DFT-r2SCAN predicts that Rh4ZnIn3 (space group P4/mmm) has a nearest-neighbour bond length d(Rh–Zn) of 2.65 Å and a nearest-neighbour bond length d(Rh–In) of 2.73 Å.
r2SCAN+rVV10 shifted to the HSE06 gap predicts that CaB2O(OH)6·2H2O (space group P-1) has a refractive index at 589 nm at 40° to the c axis of 1.54, an index of refraction at 13° to the b-axis for a wavelength of 589 nm of 1.55 and a refractive index at 589 nm for light polarized at 16° to a of 1.56.
DFT-r2SCAN predicts that magnesium diselenite (MgSe2O5) (space group Pbcn) has a bulk/shear modulus ratio of 1.66, a longitudinal wave velocity of 5.32 km/s, a transverse sound velocity of 3.08 km/s, a mean sound speed of 3.41 km/s, a Debye temperature θ_D of 428 K and a κ_min of 1.1 W m-1 K-1.
DFT-HSE06 gives cesium silver bismuth bromide double perovskite (P = 6 GPa) a lattice constant a of 10.78 Å, a ρ of 5.638 g/cm³, an average nearest-neighbor distance of 2.889 Å, a shortest Bi nearest-neighbour distance of 2.742 Å, a maximum first-shell bond length around bismuth of 2.742 Å and a volume change of -15.83 %. As measured, Cs2AgBiBr6 (cubic double perovskite, Fm-3m) at ambient pressure has a = 11.278 Å (300 K, neutron powder diffraction).
SevenNet-l3i5 (machine-learned potential) predicts that Y3LuCo4 (space group Cm) has a volume of 19.7 Å^3/atom.
r2SCAN+U predicts that chromia (Cr2O3) (space group Ia-3) has an energy above the hull (EAH) of 65 meV atom⁻¹ and a ρ of 5.03 g/cm³. As measured, Cr2O3 (R-3c) has a density of 5.21 g/cm³ (specific gravity).
DFT-r2SCAN gives Bi2PdNpO8 (space group C2/m) a D(E_F) with spin-orbit interaction of 0.30 per eV per atom.
r2SCAN+rVV10 gives PdTeSe4 (space group C2/m) a Pd-4d N(E_F) per eV per Pd atom of 0.028, a Te-5s N(E_F) per eV per Te atom of 0.022, a Te-5p N(E_F) per eV per Te atom of 0.041 and a Se-4p N(E_F) per eV per Se atom of 0.11.